In experiments on LaSeF (P4/nmm), the band gap is 2.2 eV. Within DD-r²SCANH+SOC, hexagonal lanthanum fluoride selenide [P6̄m2, #187] is found to have a computed Eg of 2.53 eV.

triclinic C₁₂H₁₅Cl₂CoN₄O [P1̄, #2] was studied in HSE06, where its computed Eg equals 4.05 eV.

Measurements on Bi2Mo3O12 (P21/c) find a band gap of 2.88 eV. Within PBEsol, alpha-dibismuth trimolybdenum dodecaoxide is found to have a computed Eg of 2.43 eV.

trigonal NiHfTeO₆ [P3̄1c, #163] was studied in HSE06, where its computed Eg equals 4.25 eV.

rhombohedral Pt₃Te₈ [R3̄, #148] was studied in HSE06, where its computed Eg equals 0.00 eV.

Within HSE06, tetragonal Fe₂CoPd₂Ni [P4mm, #99] is found to have a computed Eg of 0.00 eV.

Within WC, rock-salt tantalum monocarbide ((001) in-plane biaxial strain of -0.8%) is found to have a computed Eg of 0.00 eV.

HfNbTi2C4 [Cmmm] was studied in TM, where its computed Eg equals 0.00 eV.

Within r2SCAN, tetragonal ScMn₂Al₄ [I4/mmm, #139] is found to have a computed Eg of 0.00 eV.

The (0001) surface of Mg4Cu2Zn [R-3m] (14.1 Å film) was studied in r2SCAN, where its computed Eg equals 0.00 eV.

Within HSE06, orthorhombic Ca₃C₃Cl₂ [Cmcm, #63] is found to have a computed Eg of 2.00 eV.

tetragonal Zr₄PtCu(110) [P4/mmm, #123] (film thickness 4.6 Å) was studied in HSE06, where its computed Eg equals 0.00 eV.

Within r2SCAN, monoclinic Ba₄N₂FBr [C2/m, #12] is found to have a computed Eg of 1.25 eV.

Within r2SCAN, orthorhombic Lu₂ZnO₄ [Pmn2₁, #31] is found to have a computed Eg of 3.24 eV.

Within r2SCAN, orthorhombic Pd₃Pt [Cmmm, #65] is found to have a computed Eg of 0.00 eV.

In the lab, BaAg2SnS4 (I222) shows a band gap of 1.88 eV (orthorhombic, single crystal). Within mBJ, BaAg2SnS4 [I222] (on the r2SCAN structure) is found to have a computed Eg of 1.31 eV.

trigonal BaPb₂Te₃ [P3̄m1, #164] was studied in GW (G0W0@HSE06), where its computed Eg equals 1.97 eV.

When AgTe3 (phase not stated) is measured, the band gap is 0 eV (a metal, no gap). tetragonal AgTe₃ [I4/mmm, #139] was studied in r2SCAN, where its computed Eg equals 0.00 eV.

As measured, CdF2 (Fm-3m) has a band gap of 8.0 eV (cubic fluorite). fluorite CdF2 [Fm-3m] was studied in evGW@r²SCAN, where its computed Eg equals 6.91 eV.

When unstrained ZnAs (Pbca) is measured, the band gap is 0.9 eV (diffuse reflectance). CdSb-type zinc monoarsenide (under uniaxial strain of -0.8% in the [010] direction) was studied in HSE12s, where its computed Eg equals 0.95 eV.

trigonal Nd₂GeCl₂ [P3̄m1, #164] was studied in HSE06 (remark: 4f levels left out), where its computed Eg equals 0.41 eV.

Within HISS+SOC, orthorhombic PtPd₃Ge₂Si₂ [Amm2, #38] (with the lattice vectors of PtNi₃Ge₂Si₂) is found to have a computed Eg of 0.00 eV.

rhombohedral Hf₄Mo [R3̄m, #166] was studied in SCAN+rVV10, where its computed Eg equals 0.00 eV.

Within r2SCAN, SrCu2Al2 [I4/mmm] is found to have a computed Eg of 0.00 eV.

As measured, IrSb2 (P21/c) has a band gap of 0.98 eV (polycrystal, from high-temperature transport measurements). monoclinic IrSb₂ [P2₁/c, #14] was studied in G0W0 with spin-orbit coupling, where its computed Eg equals 0.85 eV.

Within r2SCAN, the (100) surface of Rh2PdSn [I4/mmm] (6.1 Å film) is found to have a computed Eg of 0.00 eV.

tetragonal HoMgSn [I4/mmm, #139] was studied in r2SCAN (remark: 4f levels left out), where its computed Eg equals 0.00 eV.

Sr2TaN3 [C2/c] was studied in HSE06, where its computed Eg equals 3.52 eV.

monoclinic AcPuN₃ [C2/m, #12] was studied in HSE06, where its computed Eg equals 1.72 eV.

Within HSE06, monoclinic BiScSiO₅ [P2₁/c, #14] is found to have a computed Eg of 5.29 eV.

Rb3Mo2N5 [R-3c] (no spin) was studied in HSE06, where its computed Eg equals 2.23 eV.

Within r2SCAN, cubic Ti₆PtIn [Pm3̄, #200] (6 GPa) is found to have a computed Eg of 0.00 eV.